In the lab, KNO3 (R3m) shows a volume of 15.92 Å³/atom (diffraction). We ran r2SCAN+rVV10 on phase III KNO3 and found that its average volume per atom is 14.2 Å3/atom.

When hexagonal Li-Cu compound LiCu2 (space group P6/mmm, No. 191) is calculated with PBE+D3(BJ), the average volume per atom is 12.0 Å3/atom.

We ran DFT-r2SCAN on hexagonal Re-Os-Pd compound Re4OsPd3 (space group P-6m2, No. 187) and found that its average volume per atom is 14.6 Å3/atom.

In the lab, GeS2 (I-42d) shows a volume of 22.88 Å³/atom (diffraction). We ran r2SCAN+D4 on GeS2-II and found that its average volume per atom is 23.5 Å3/atom.